Within DFT-HSE06, rhombohedral Ca3MnO4 (R-3m) (temperature: 300) is found to have a share of the heat-carrying phonons' scattering that is by four-phonon collisions at 300 K by the Boltzmann equation in HSE06 of 19.0 % and a free path beyond which half of the heat is carried at 300 K by the Boltzmann equation in HSE06 of 6.2 nm. Within r2SCAN+rVV10, trigonal IrGe4(0001)/antifluorite K2S(111) is found to have a shortest distance across of 2.31 Å and an interface dipole of 2.37 eV. O on P's site next to S on P's site in zinc-blende InP (F-43m) was studied in DFT-r2SCAN (remark: the host may rearrange around O_P–S_P(0)), where its transition level above valence band (+2/0) equals 0.64 eV. AgScMnCl6 (P312) was studied in DFT-PBEsol, where its elastic Debye temperature equals 218.2 K. tetragonal ordered Cs0.5Rb0.5In0.5Ga0.5O2 (I-4) was studied in AM05, where its theoretical band gap equals 2.39 eV. CB electrons in monoclinic TiGe2O6 (C2/c) was studied in r2SCAN + SOC, where its Seebeck coefficient at 900 K (doping 1e+18 per cm³) equals -838 μV/K, its Seebeck coefficient at 900 K (doping 1e+19 per cm³) equals -639 μV/K, its Seebeck coefficient at 900 K (doping 1e+20 per cm³) equals -441 μV/K and its Seebeck coefficient at 900 K (doping 1e+21 per cm³) equals -247 μV/K. orthorhombic CsPo (Pbam) ((001) in-plane biaxial strain of +3%) was studied in TASK, where its hole mass (harmonic mean over directions) equals 0.794 m_e. orthorhombic C5H9N2O8Tb (C2221) was studied in r2SCAN+rVV10, where its electrons per atom (filled shells, C 2p) equals 2.0, its band centre from the valence band top (filled shells, C 2p) equals -5.52 eV, its electrons per atom (filled shells, O 2p) equals 4.7 and its band centre from the valence band top (filled shells, O 2p) equals -2.58 eV. Within DFT-r2SCAN, Gd3(SeO3)4F (P63mc) is found to have a bulk modulus of 53 GPa. As measured, Sr3(PO4)2 (R-3m) has a volume of 12.76 Å³/atom (300 K, diffraction). Within DFT-r2SCAN, α-Sr3(PO4)2 (R-3m) is found to have a volume of 12.8 Å³ per atom. Within DFT-r2SCAN, rhombohedral SrGaF6 (R-3m) is found to have a colour CIELAB (L*) of 21, a colour CIELAB (a*) of 30, a colour CIELAB (b*) of 14 and a colour CIELAB (C*) of 33. Measurements on SrCu2(BO3)2 (I-42m) find a volume of 12.21 Å³/atom (100 K, diffraction). tetragonal SrCu2(BO3)2 (I-42m) was studied in r2SCAN+U, where its volume equals 12.3 Å³ per atom. hexagonal Zr2IrAl3 (P63/mmc) was studied in DFT-r2SCAN, where its magnetisation equals 0.16 T and its spin polarisation at Fermi level equals 31 %. cubic Rb2HgSe (Fm-3m) was studied in SevenNet-0 (machine-learned potential), where its energy of formation equals -0.73 eV per atom. Within DFT-r2SCAN, monoclinic Cu2HgGeSeTe3 (Cm) is found to have a lattice constant a of 8.609 Å, a lattice constant b of 8.628 Å, a lattice constant c of 7.249 Å, a density of 6.562 g/cm³, a mean distance to the nearest neighbour of 2.520 Å and a β of the conventional cell of 125.9 °. Within r2SCAN+rVV10, monoclinic PuSnCl5 (P21/m) is found to have a mean electron mass of 13.00 electron masses. tetragonal Nb5Si3 (I4/mcm) (-3.6% biaxial (110) strain at constant perpendicular cell length) was studied in MACE-MPA-0 (machine-learned potential), where its energy relative to the unstrained cell equals 80.22 meV/atom and its mean in-plane stress, positive in tension equals -23.60 GPa. Within r2SCAN+rVV10, triclinic Ag3GaSnO5 (P-1) is found to have a theoretical least direct gap of 0.66 eV. Within revTPSS, Al3GaSb2Bi2 (Fmm2) (-2% uniaxial strain along [010]) is found to have a theoretical smallest direct gap of 0.273 eV. Within r2SCAN+U, CrIrSbO6 (P42nm) is found to have a mean Bader charge (Cr) of 1.95 e, a mean Bader charge (Ir) of 1.86 e, a mean Bader charge (Sb) of 3.05 e and a mean Bader charge (O) of -1.14 e. tetragonal CaRhIrAl2 (P4/nmm) was studied in DFT-r2SCAN (remark: metallic, and in good metals electrons carry most of the heat), where its bulk over shear modulus equals 3.18, its longitudinal sound speed equals 4.88 km/s, its transverse sound speed equals 2.30 km/s, its mean sound speed equals 2.59 km/s, its Debye temperature equals 294 K and its minimum lattice thermal conductivity equals 0.77 W/(m K). Within r2SCAN+U, orthorhombic CdV2O(PO4)2 (Pnma) is found to have a hole mass (along b) of 2.3 m_e, a hole mass (along c) of 4.3 m_e and a hole mass (along a) of 8.7 m_e. Within r2SCAN+rVV10 shifted to the HSE06 gap, monoclinic KMnNpTe3 (P21/m) is found to have a theoretical onset above band gap of 0.23 eV, an onset of direct absorption at 10 per μm of 2.04 eV, a direct absorption at 589 nm of 14 per μm and an efficiency of an ideal solar cell 0.5 μm thick by direct absorption of 20.6 %. tetragonal Ca4Mg3Au (P4/mmm) was studied in DFT-r2SCAN, where its electrons per atom (filled shells, Au 5d) equals 9.9 and its band centre from the Fermi level (filled shells, Au 5d) equals -4.61 eV. Within DFT-PBEsol, IrN2 (P21/c) (-2.4% uniaxial strain along [010]) is found to have an energy relative to the unstrained cell of 14.74 meV/atom and a uniaxial stress, positive in tension of -22.28 GPa. orthorhombic CaNb2S4 (Pbcm) was studied in DFT-r2SCAN, where its field gradient Vzz (Ca) equals -2.86 ×10²¹ V/m², its field gradient's asymmetry (Ca) equals 0.51, its quadrupole coupling size (Ca) equals 2.82 MHz and its highest NQR line (Ca) equals 0.589 MHz. Within DFT-r2SCAN, monoclinic Ba2BiPdO6 (C2/m) is found to have an electrons per atom (filled shells, Ba 5p) of 5.9, a band centre from the valence band top (filled shells, Ba 5p) of -10.76 eV, an electrons per atom (filled shells, Bi 6s) of 1.0, a band centre from the valence band top (filled shells, Bi 6s) of -8.91 eV, an electrons per atom (filled shells, Bi 6p) of 1.1 and a band centre from the valence band top (filled shells, Bi 6p) of -4.06 eV. Within DFT-r2SCAN, tetragonal Sr2CaMg2 (P4/mbm) is found to have a width of hyperbolic range of 0.00 eV and a mean interband ε2 from 800 to 2500 nm of 24. cubic CsPaO3 (Pm-3m) was studied in r2SCAN+rVV10, where its net moment equals 0.00 μB per atom. trigonal LiZr3Co3SnBi2 (P3m1) (temperature: 900, bands: hse06, carriers: holes, doping: 19) was studied in AMSET without the carriers' screening of phonons (r2SCAN's bands fitted to HSE06's, with spin-orbit coupling), where its Seebeck coefficient with 10¹⁹ holes per cm³ at 900 K by AMSET equals 537 μV/K, its peak power factor with holes at 900 K by AMSET equals 24.4 μW/(cm K²), its peak power factor with holes at 900 K by AMSET along the best axis equals 27.5 μW/(cm K²), its ratio of the best axis's peak power factor with holes at 900 K by AMSET to the worst axis's at that doping equals 1.3 and its peak figure of merit with holes at 900 K for an assumed lattice equals 1.21. Within DFT-r2SCAN, Sr2RhTeO6 (C2/m) is found to have a net moment of 0.00 μB per atom. monoclinic K3Ca2PaSe6 (C2/m) was studied in r2SCAN+rVV10, where its electrons per atom (filled shells, K 3p) equals 6.0, its band centre from the valence band top (filled shells, K 3p) equals -12.71 eV, its electrons per atom (filled shells, Pa 6d) equals 2.8, its electrons per atom (filled shells, Pa 5f) equals 1.7, its band centre from the valence band top (filled shells, Pa 5f) equals -0.54 eV and its electrons per atom (filled shells, Se 4p) equals 5.0.